Simulation summary

Ca2ZnN2 in I4/mmm, no. 139, N_{i} by r²SCAN with HSE06 band edges → ZPL (h⁺ capture at q = -1) 1.04 eV, E_rel (h⁺ capture at q = -1) 0.41 eV, average phonon energy ⟨ħω⟩ for hole trapping at a defect of charge -1 91 meV, lower bound on the electron–phonon coupling strength (Huang–Rhys S) for hole capture at defect charge -1 4.6, crossing-point barrier for nonradiative multiphonon hole capture by the center in charge state -1 0.24 eV, PL peak position for radiative hole capture by the -1 charge state 0.63 eV
Zn(NO3)2 in R-3 by r2SCAN → m_e* in the ab plane 13 m₀, m_e* along c 6.6 m₀
ordered Hg0.5Cd0.5Te in P3m1, no. 156, Te_{Cd}, at the allowed chemical potentials that minimize its formation energy by r²SCAN+rVV10 with HSE06 band edges (remark: further charges may be stable) → formation energy with the Fermi level at midgap 1.25 eV
Al2TeSe4 in I4/m, no. 87 by r²SCAN+rVV10 → energy above hull (E_hull) 0.0 meV/atom, cohesive energy (E_coh) 3.69 eV per atom, density 4.56 g/cc, DFT+SOC formation energy -0.717 eV per atom
C8H8Cl2N4 in P-1, no. 2 by r²SCAN+rVV10 → bandgap pressure coefficient α_P -140 meV/GPa, calculated bandgap volume deformation potential α_V 1.77 eV, calculated volume deformation potential of the minimum direct band gap 1.77 eV, bulk modulus of elasticity 12.6 GPa
Sc5Ge2.25Sn0.75 in P6_3/mcm, no. 193, random-alloy phase by r2SCAN → formation energy -0.9 eV per atom
C12H11ClN2O in P2_1, no. 4 by r²SCAN+rVV10 → Cl quadrupolar coupling constant C_Q (absolute value) 68.6 MHz, highest Cl NQR frequency 34.4 MHz
TlMg2SbO6 in P-1, no. 2 by HSE06 → calculated min. direct gap 2.82 eV
ZnAl2GeN4 in I-42m, no. 121, Ni_{i} by r²SCAN, against HSE06's band edges → donor CTL below the CB minimum 1.96 eV, distance of the deepest charge transition level from the closer band edge 1.96 eV
La2SiO4Se in Pbcm, no. 57, Mg_{La}, Wyck. 4d, x/a = 0.38, y/b = 0.54, z/c = 0.25 by r²SCAN with HSE06 band edges (remark: further charges may be stable) → ZPL energy for electron capture by the 0 charge state 2.95 eV, reorganization energy for electron capture by the q = 0 defect 0.93 eV, mean phonon energy ħω for electron capture at q = 0 26 meV, HR factor S, lower limit (e⁻ capture, charge state 0) 35.1, classical barrier for nonradiative electron capture in the 0 charge state 1.10 eV, PL band maximum ħω_max for radiative capture of a CBM electron in charge state 0 2.02 eV
C12H16CaK2N12O16 in C2/m, no. 12, Si_{N}, Wyckoff position 8j (0.1, 0.27, 0.59) by r²SCAN+rVV10 with HSE06 band edges (remark: further charges may be stable) → (+1/0) donor level above the valence band 3.53 eV, (+1/0) donor level below the conduction band 2.67 eV, (0/-1) acceptor level above the valence band 3.74 eV, (0/-1) acceptor level below the conduction band 2.46 eV
Magnéli phase W10O29 by r²SCANh → unit cell dimension a 12.022 Å, length of lattice vector b 3.765 Å, lattice parameter c 23.638 Å, ∠(a, c) 94.26 degrees [expt.: a = 12.08, b = 3.782, c = 23.62 Å (polycrystal, powder X-ray diffraction, on the paper's own axes)]
HfCoPdIn in F-43m, no. 216 by LDA (remark: doubtful) → spin polarization ratio near the Fermi energy -9.39 %, maximum spin magnetic moment on a single atom 0.479 μB
C16H8N2 in P-1, no. 2, under 1.5 GPa by r²SCAN+D3(BJ) → atomic volume 9 Å3/atom [expt.: C16H8N2 (P-1) at ambient pressure: volume 10.40 Å³/atom (293 K, diffraction)]
Pb8Zr7MoO24 in Pm-3m by r²SCANh → formation energy -2.5 eV per atom
NbW4Cr in P4/mmm, no. 123 by r2SCAN → Nb-4d N(E_F) per eV per Nb atom 0.27, W-5d N(E_F) per eV per W atom 0.32, Cr-3d N(E_F) per eV per Cr atom 0.62
GdScO3 in Pnma by r2SCAN (remark: not an altermagnet) → spin polarisation of the current along its most favourable direction 0.00 %, maximal altermagnetic spin-splitting energy 0.00 eV, mean altermagnetic band splitting 0.000 eV
InGa5AsSb5 in P3m1, neutral Sb vacancy (site 5 of 5), 36-atom cell by optB88-vdW (remark: doubtful: the moment doesn't fit the electron count, so bands are partly filled on this k-mesh) → total magnetization of the cell 0.549 μB, maximum spin magnetic moment on a single atom 0.035 μB
Tl3CrSb2Te6 in C2/m, no. 12 by r²SCAN+rVV10 → spin polarisation of the current 58 %
AgMgPt2O6 in Cmmm, no. 65 by r²SCAN and HSE06 → largest ω_LO among the polar modes 703 1/cm
Bi6MnSe10 in R-3m by r²SCAN+rVV10 → phonon band centre 105 1/cm, Debye temperature Θ_D based on the mean phonon frequency ⟨ω⟩ 202 K, largest gap in the vibrational density of states (VDOS) 0 1/cm, zero-point energy (ZPE) 19.6 meV/atom, constant-volume specific heat capacity at 298 K 0.197 J/(g K)
Ruddlesden-Popper Ba3Zr2S7 in P4_2/mnm, no. 136 by LAK → formation energy -2.2 eV per atom
Ba4IrAg in C2/c by r2SCAN → Ag-site V_zz 2.45 ×10²¹ V/m², EFG asymmetry parameter η at the Ag site 0.27
InGaAl2N4 in C2/m, no. 12, neutral Ga_{In}, 32-atom host supercell, chemical potentials taken from the elemental phases by PBEsol → formation energy -1.1 eV
NiSiO3 in C2/c, no. 15 by r²SCAN+U → elastic stiffness C11 205 GPa, elastic stiffness C12 102 GPa, elastic stiffness C13 113 GPa, elastic stiffness C22 176 GPa, elastic stiffness C23 67.7 GPa, elastic stiffness C33 201 GPa
Ba2SnSe2S2 in P2_1/m, no. 11 by PBEsol → formation energy -1.4 eV per atom
Cu2NiBS4 in I-4, no. 82 by r2SCAN → E_F-referenced center of mass of the occupied S 3p partial DOS -4.21 eV
La2Ir5Cu5 in Pmmm, no. 47 by r2SCAN → worst-axis resistivity scaling figure of merit ρ_0 × λ 31.9 ×10⁻¹⁶ Ω m²
ordered GeSe0.875S0.125 in P-1, no. 2, S_{i} by r²SCAN+rVV10 with HSE06 band edges (remark: further charges may be stable) → (0/-2) transition level above the valence band 0.90 eV, (0/-2) transition level below the conduction band 0.51 eV
Mg3Pt4Ge4 in Immm, no. 71 by r2SCAN → distance between the nearest platinum and germanium atoms 2.43 Å, distance between the nearest magnesium and platinum atoms 2.82 Å
Co5Fe in Cmmm, no. 65 by BLYP (remark: doubtful: it includes the strain energy of another functional's geometry) → formation energy 0.0 eV per atom
half-Heusler ZrRuTe by r2SCAN → elastic stiffness C11 247 GPa, elastic stiffness C12 103 GPa, elastic stiffness C44 63.5 GPa